DFT results

Compound & Space group & Case & Method & Remark & Result & observed \\
\hline
tau-manganese aluminum & P4/mmm & - & optB88-vdW & - & net magnetic moment μ 1.2 Bohr magnetons per atom & - \\
Ra2LuPaO6 & Fm-3m & - & r²SCAN & - & theoretical lowest direct energy gap with spin–orbit effects 3.35 eV & - \\
BaAl(BO$_{3}$)F$_{2}$ (BABF) & P$\bar{6}$2c & at T = 600 K & r²SCAN & - & phonon frequency below which 50% of the heat is carried 67 1/cm; phonon frequency below which 90% of the heat is carried 455 1/cm & - \\
tetragonal diplatinum silicide & - & biaxially strained by +3.6% in the (100) plane, cell otherwise fixed & r²SCAN & - & ⟨d$_{NN}$⟩ 2.509 Å; shortest center-to-vertex distance in the Si coordination polyhedron 2.509 Å; longest center-to-vertex distance in the Si coordination polyhedron 2.556 Å & - \\
Br$_{2}$Cl$_{2}$CsOV & C2 & - & mBEEF & doubtful & hole effective mass m$_{h}$* harmonically averaged over directions 3.453 m_0 & - \\
GeNi$_{2}$Y & R$\bar{3}$m & - & r²SCAN & - & imaginary part of the interband dielectric function at 3 eV 7.4; imaginary part of the interband dielectric function at 5 eV 7.9 & - \\
AgCl$_{12}$Nb$_{2}$ & P$\bar{1}$ & - & HSE06+D3(BJ) & - & atomic volume 25 Å³ per atom & - \\
Ni8GaB2 & C2/m & - & r²SCAN & - & atomic volume 10 Å³ per atom & - \\
As$_{4}$CdSi$_{2}$Zn & I$\bar{4}$ & n-type carriers & r2SCAN + spin-orbit coupling & - & maximum PF/τ at 300 K 16 ×10¹⁰ W/(m K² s); maximum PF/τ at 600 K 54 ×10¹⁰ W/(m K² s); maximum PF/τ at 900 K 96 ×10¹⁰ W/(m K² s) & - \\
Ag2BeSiTe4 & I-4 & - & HSE06 + spin-orbit coupling & - & intrinsic a-axis conductivity normalised by the relaxation time τ at 900 K 0.00042 ×10¹⁸ per Ω m s; intrinsic c-axis conductivity per unit relaxation time (σ$_{c}$/τ) at T = 900 K 0.00036 ×10¹⁸ per Ω m s & - \\
CeTcH4 & Ama2 & - & r²SCAN & - & formation energy relative to the convex hull 0.0 meV per atom; E$_{coh}$ per atom 3.74 eV/atom; ρ 6.72 g/cc & - \\
C6H13Cl2NO2PtS & P-1 & - & r2SCAN+rVV10 & - & S NQCC (absolute value) 14.6 MHz; highest nuclear quadrupole resonance frequency of sulfur 7.89 MHz & - \\
BaO$_{8}$P$_{2}$Sr$_{2}$ & R$\bar{3}$m & at T = 300 K & r²SCAN & - & lattice thermal conductivity along the a axis within a single 100 nm grain 1.5 W m-1 K-1; lattice thermal conductivity along the b axis within a single 100 nm grain 1.5 W m-1 K-1; lattice thermal conductivity along the c axis within a single 100 nm grain 1.6 W m-1 K-1 & - \\
As$_{2}$CaO$_{6}$ & P6$_{3}$/mcm & - & r²SCAN & - & modulus of elasticity in shear 64.7 GPa; Young's modulus of elasticity 167 GPa; Poisson's coefficient ν 0.29; ρ 4.57 g/cc; bulk modulus under hydrostatic loading 124 GPa; A^U 1.3 & - \\
MoO$_{4}$W & P$\bar{4}$2$_{1}$m & - & r²SCAN & - & atomic volume 11 Å³ per atom & - \\
C$_{4}$H$_{8}$Cl$_{2}$NpO$_{3}$ & C2/c & - & r2SCAN+rVV10 & - & max. phonon frequency 3140 1/cm; DOS-weighted average phonon frequency ω$_{av}$ 1035 1/cm; Debye temperature from the mean phonon frequency 1986 K; largest phonon band gap 1545 1/cm; energy of zero-point lattice vibrations 192.6 meV per atom; c$_{v}$ at 298 K 0.485 J g⁻¹ K⁻¹ & - \\
CuGaSe$_{4}$Si & I$\bar{4}$ & n-type carriers & r2SCAN + spin-orbit coupling & - & Seebeck coefficient (1e+18 cm⁻³ doping, 300 K) -319 μV/K; Seebeck coefficient (1e+19 cm⁻³ doping, 300 K) -147 μV/K; Seebeck coefficient (1e+20 cm⁻³ doping, 300 K) -79 μV/K; Seebeck coefficient (1e+21 cm⁻³ doping, 300 K) -37 μV/K & - \\
CoHfLi$_{4}$O$_{6}$ & C2 & - & r2SCAN+U & - & atomic volume 9 Å³ per atom & - \\
CrF$_{7}$Pb$_{2}$ & P2$_{1}$/c & - & r2SCAN+U & - & V$_{zz}$(Cr) -0.95 ×10²¹ V/m²; Cr-site field-gradient asymmetry parameter 0.97; Cr NQCC (absolute value) 3.43 MHz; highest nuclear quadrupole resonance frequency of chromium 1.96 MHz & - \\
Pd$_{2}$W & Immm & ε$_{biax}$ = +1% in the (001) plane & r2SCAN-L & - & density of states within about 0.2 eV of the Fermi energy 0.592 states/eV per atom; average electron speed at the Fermi level 4.927 10⁵ m/s; E$_{strained}$ − E$_{unstrained}$ 3.692 meV per atom; ⟨σ$_{∥}$⟩ (tension positive) 4.464 GPa & - \\
O$_{3}$Sn$_{2}$Sr & Pcca & - & r2SCAN+rVV10 & - & percent expansion of the a axis for 1% volume expansion 0.04; axial strain ε$_{b}$ (%) at a volume strain of 1% 0.76; percent change in lattice parameter c per 1% change in volume 0.20 & - \\
double perovskite AgBr$_{6}$Cs$_{2}$Fe & - & - & r2SCAN + spin-orbit coupling & - & Ag orbital magnetic moment (spin quantization axis along c) 0.003 Bohr magnetons; local orbital moment on Ag for spin quantisation along the a axis 0.001 Bohr magnetons & - \\
Ba$_{2}$BrN & R$\bar{3}$m & - & r2SCAN+rVV10 & - & rms atomic displacement of barium per Cartesian direction at 298 K 0.109 Å; rms atomic displacement of nitrogen per Cartesian direction at 298 K 0.142 Å; rms atomic displacement of bromine per Cartesian direction at 298 K 0.127 Å & - \\
Au$_{3}$RhV$_{4}$ & I4/mmm & in the unit cell of Ta$_{4}$RhAu$_{3}$ & optPBE-vdW & - & density of states within about 0.2 eV of the Fermi energy 1.215 states/eV per atom; largest local magnetic moment (spin contribution) 0.000 Bohr magnetons & - \\
Cd$_{2}$CuScTe$_{4}$ & I$\bar{4}$2m & in the unit cell of CuCd$_{2}$GaTe$_{4}$ & HSE & - & ⟨d$_{NN}$⟩ 2.656 Å; average distance from the Sc site to its 4 nearest neighbors 2.768 Å & - \\
ZnMn2F6 & P42/mnm & (001) surface, ending in ZnF2 over MnF2 and, on the other side, ending in MnF2 over MnF2 & r2SCAN+U & - & averaged surface energy E$_{surf}$ 0.76 J m-2; offset of the empty surface band minimum below the bulk CBM 0.33 eV; mean tensile surface stress τ (in-plane average) 0.3 N/m & - \\
P$_{2}$Pd$_{2}$Sr & I4/mmm & - & r²SCAN & - & r2SCAN logarithmically averaged phonon energy ħω_log 12.4 meV; λ$_{L}$ (clean limit, r2SCAN) 49 nm; clean-limit coherence length (r2SCAN) 536 nm; relative width of the superconducting gap distribution on the Fermi surface (r2SCAN functional) 96 %; r2SCAN product λ⟨ω²⟩ of EPC constant and mean square phonon frequency 170 meV² & - \\
rhombohedral barium titanate & - & - & GGA-PBEsol & without LO-TO splitting & top zone-centre optical mode 512 1/cm & highest zone-centre phonon = 522 cm⁻¹ (single crystal, Raman scattering) \\
Cu$_{4}$GaGe$_{3}$La$_{2}$ & P$\bar{4}$m2 & - & r²SCAN & - & spectral reflectance R(λ) at 450 nm 47 %; spectral reflectance R(λ) at 550 nm 49 %; spectral reflectance R(λ) at 633 nm 48 %; spectral reflectance R(λ) at 650 nm 48 % & - \\
rutile tin dioxide & - & treated as non-magnetic & r²SCAN & - & formation energy -1.9 eV/atom & SnO2 (tetragonal, P42/mnm): formation enthalpy = -580.7 kJ/mol (298 K) \\
C20H20Br4I2N4 & P-1 & - & r2SCAN+rVV10 & - & C$_{45}$ 2.4 GPa; C$_{46}$ 3.0 GPa; C$_{56}$ -2.5 GPa & - \\
HfPd8 & I4/mmm & - & SCAN & - & density of states within about 0.2 eV of the Fermi energy 0.909 states/eV per atom & - \\